Compound & Symmetry & Case & Theory & Result & measured \\
\hline
Ho2MoSi2 & P4/mbm & - & a learned potential, quasi-harmonic to first order, at constant pressure, on a structure that the potential relaxed and DFT didn't & molar heat capacity Cp at room temperature using a machine-learning force field 115.5 J/(mol K) & - \\
α-Ga2O3 & - & P = 6 GPa & PBEsol & lowest optical phonon frequency at Γ (imaginary shown as negative) 159.1 cm-1; average linear CTE at room temperature 5.887 10⁻⁶/K; Gruneisen gamma at room temperature 1.332; molar heat capacity at constant pressure and 300 K 92.90 J/(mol K); 298.15 K entropy 80.90 J/(mol K) & Ga2O3 (C2/m) at ambient pressure: heat capacity 91.8 J/(mol K) (298 K), standard entropy 85 J/(mol K) (298.15 K, evaluated compilation); Ga2O3 (α (corundum), R-3c) at ambient pressure: linear thermal expansion coefficient 11 10⁻⁶/K (powder, along c) \\
Y2Au2Cd & P4/mbm & - & PBEsol, quasi-harmonic to first order, at constant pressure, with the electrons' part, if any & isobaric heat capacity Cp at room temperature (PBEsol) 127.5 J/(mol K) & - \\
Pd2As & P-62m & - & a learned potential, harmonic, on a structure that the potential relaxed and DFT didn't & upper-to-lower edge frequency ratio of the lowest phonon band gap (machine-learning potential, 1 if no gap) 1.1; zero-point energy from a machine-learned potential 24.9 meV per atom; S_vib (298 K, MLIP) 117.3 J/(mol K) & - \\